Computed values

crystal, space group, case, lab value, functional, remark, result
GeH on MoS2, -, -, -, r2SCAN+rVV10, -, interface binding energy 10.1 meV/Å²; interface spacing 2.63 Å; interface dipole (ID) -0.0115 eV
PaTe2Br2, C2/m, -, -, r2SCAN+rVV10, -, shortest Te–Te distance 2.87 Å; shortest Pa–Br bond length 2.88 Å
VNi5Ga4, P4/mmm, -, -, r2SCAN meta-GGA, -, magnetic transition temperature from mean-field theory (MFT) 204 K; TCW 204 K; magnon bandwidth W 113 meV
Cs2NaTlCl4, #10, -, -, r2SCAN+rVV10, -, average atomic basin volume of cesium from Bader analysis 38.5 Å³; average atomic basin volume of sodium from Bader analysis 10.6 Å³; average atomic basin volume of thallium from Bader analysis 32.1 Å³; average atomic basin volume of chlorine from Bader analysis 36.9 Å³
W3MoSe4S4, #156, -, -, HSE06+SOC, -, "a-axis Seebeck coefficient αa (undoped, T = 600 K) -249 μV/K; a-axis Seebeck coefficient αa (undoped, T = 900 K) -206 μV/K"
MnFeGe, #59, (001) plane strained biaxially by +0.8%, -, r2SCAN meta-GGA, -, total magnetic moment per atom 1.85 μB per atom
DyNi10Si2, P4/nmm, -, -, r2SCAN meta-GGA, -, bulk resistivity times mean free path along the axis where the product is largest 21.9 ×10⁻¹⁶ Ω m²
(Sr0.9Ca0.1)2CuO3, #71, random alloy, -, r2SCAN meta-GGA, -, mean magnitude of ms(Cu) inside atomic spheres 0.46 μ_B
Mg3Al11, #71, -, -, r2SCAN meta-GGA, -, Fermi-level density of states 0.39 per eV per atom
Y2IrPt3Al4, P-4m2, -, -, r2SCAN meta-GGA, -, N_4d(EF) of Y in states/(eV·Y atom) 1.02; N_5d(EF) of Ir in states/(eV·Ir atom) 0.30; N_5d(EF) of Pt in states/(eV·Pt atom) 0.27; N_3p(EF) of Al in states/(eV·Al atom) 0.59
Re6CoPd, P-6m2, -, -, r2SCAN meta-GGA, -, absorptive part of the interband relative permittivity at 0.5 eV 92; absorptive part of the interband relative permittivity at 0.75 eV 61; absorptive part of the interband relative permittivity at 1 eV 43; absorptive part of the interband relative permittivity at 1.25 eV 38; absorptive part of the interband relative permittivity at 1.5 eV 35; absorptive part of the interband relative permittivity at 2 eV 28
Lu2Co15Ru2, #166, "double counting: fixed, kelvin: 600", -, "PBEsol+DMFT at 600 K with a fixed double counting, paramagnetic", -, band gap of the paramagnetic state from DMFT 0.0 eV; DMFT mass renormalization 1.90; DMFT-calculated electronic heat capacity coefficient per f.u. 202.0 mJ/(mol K²); maximum persistent local magnetic moment along one axis in the paramagnetic state (DMFT) 0.60 μ_B; maximum root-mean-square z component of the instantaneous local moment in DMFT 1.57 μ_B
AgIn2SbTe2, I-4m2, -, -, r2SCAN+rVV10, -, modulus of rigidity (G) 15.8 GPa; elastic modulus (E) 42.5 GPa; Poisson coefficient 0.34; volumetric mass density 5.83 g/cm^3; hydrostatic bulk modulus 44.8 GPa; universal anisotropy 0.74
Li2Sn2S3, #166, (01-15) surface, -, r2SCAN+rVV10, -, surface energy per unit area 0.33 J m-2
In3Ga, Fm-3m, -, -, r2SCAN meta-GGA, -, real relative permittivity (n² − k²) at 633 nm -48; imaginary dielectric function ε2(633 nm) 13
KFeZrSe3, P21/m, -, -, r2SCAN+rVV10, -, average atomic basin volume of potassium from Bader analysis 20.9 Å³; average atomic basin volume of iron from Bader analysis 13.4 Å³; average atomic basin volume of zirconium from Bader analysis 13.7 Å³; average atomic basin volume of selenium from Bader analysis 32.8 Å³
film of trigonal HfSe2(0001) on hexagonal BN(0001), -, -, -, r2SCAN+rVV10, -, work of separation 0.309 J m-2; shortest interatomic distance across the interface 3.41 Å; dipole-induced potential shift at the interface 0.237 eV
AgIn3Sn2Se8, R3m, -, -, r2SCAN+rVV10, -, Fermi-level density of states 0.18 per eV per atom
SrAl3CmO7, Cmm2, -, -, r2SCAN shifted to the HSE06 gap, -, refractive index along the a axis at 589 nm 1.77; index of refraction along b at a wavelength of 589 nm 1.74; refractive index along the c axis at 589 nm 1.75
delafossite AgFeO2, R-3m, -, volume 12.39 Å³/atom (diffraction), r2SCAN+U, -, atomic volume 12.5 Å3/atom
lithium triniobate, #8, "substitutional Na on the Li site, 1 out of 4", -, HSE06 hybrid DFT, doubtful: it includes the strain energy of another functional's geometry, ΔE_sub 0.61 eV
amorphous Al11Te89 oxide, -, -, -, r2SCAN meta-GGA, a learned potential made the glass, εs 19.092
GaAl4As3Sb2, #160, -, -, r2SCAN meta-GGA, -, lowest zone-centre optic mode frequency (negative when imaginary) 40.96 cm-1; average lattice thermal conductivity at 300 K 33.73 W/m·K; lattice thermal conductivity perpendicular to the c axis at 300 K 40.73 W/m·K; directionally averaged lattice thermal conductivity at 300 K without isotope scattering 34.28 W/m·K
wurtz-stannite Li2CdSiS4, -, "substitutional P on the Si site, growth conditions most conducive to defect formation", -, r2SCAN with HSE06 band edges, -, defect formation energy at the valence band maximum (q = +1) -1.26 eV; defect formation energy at the valence band maximum (q = 0) 1.73 eV; defect formation energy at the valence band maximum (q = -1) 4.49 eV; defect formation energy at the valence band maximum (q = -2) 8.71 eV